Reported measurements

formula	volume of the conventional unit cell (experimental) [Å³]
HfMn2 (MgZn2 type (C14), P63/mmc, 12 atoms per cell)	178.8
C2H2O2Br (C2/c, Z = 8, 298 K, diffraction)	741.2
C10H8Br2Cl2N2Pt (P-1, 25 atoms per cell, 150 K, diffraction)	326.7
Ni3Se2 (R32, hexagonal axes, Z = 3, diffraction)	228.2
Zr (α (hexagonal), P63/mmc, 2 atoms per cell, 293 K)	46.54
Gd3Ga5O12 (garnet, Ia-3d, Z = 8, flux grown)	1896
ZnO (wurtzite, P63mc, Z = 2)	47.09
Sr2Cr3(AsO)2 (I4/mmm, Z = 2, 4 K, neutron powder diffraction)	299.3
CsFeF3 (6L hexagonal perovskite, P63/mmc, 30 atoms per cell)	487.8
TaC (cubic, Fm-3m, Z = 4)	88.36
Au5Zn8 (gamma-brass type, I-43m, Z = 4)	796.1
GdAuSn (P63mc, Z = 2, powder X-ray diffraction)	139.7
C10H10F6IN2P (C2/m, Z = 2, 170 K, diffraction)	745.9
H4CN2O (P-421m, Z = 2, 148 K, diffraction)	146.6
Tl2TiF6 (P-3m1, 9 atoms per cell, powder X-ray diffraction)	149.4
MgNH (hexagonal, P6/m, Z = 12, neutron diffraction)	426.5
C2H8O3N2 (Pna21, Z = 4, 173 K, diffraction)	556.2
AlBO3 (R-3c, hexagonal axes, 30 atoms per cell, diffraction)	237.2
LiAlO2 (P41212, Z = 4, 345 K, diffraction)	166.9
SmBi2BrO4 (P4/mmm, Z = 1, diffraction)	140.4
Er4P6H3C3O18 (I213, Z = 4, 150 K, diffraction)	2423
CsFeF4 (P4/nmm, Z = 4, single crystal, single-crystal X-ray diffraction)	397.5
PrRu4As12 (Im-3, 34 atoms per cell, X-ray diffraction)	613.3
H15C6N (Pca21, Z = 4, 150 K, diffraction)	696.2
Ca3WO5Cl2 (Pnma, Z = 4)	735.1
TbFe2Al10 (Cmcm, Z = 4, 1.5 K, neutron powder diffraction)	811.9
Sr6Li2Cr2N8O (P-1, Z = 1, diffraction)	287.9
NiH4I2O8 (Pbca, Z = 4, diffraction)	735.5
KYbSe2 (R-3m, hexagonal axes, Z = 3, 293 K, diffraction)	332.2
HoAl2Pd5 (I4/mmm, 16 atoms per cell, polycrystal, Guinier powder X-ray diffraction)	247.2
Er4Si9Ir13 (Pmmn, 52 atoms per cell, diffraction)	805.7
C20H14MnO10 (P-1, Z = 1, 293 K, diffraction)	446.3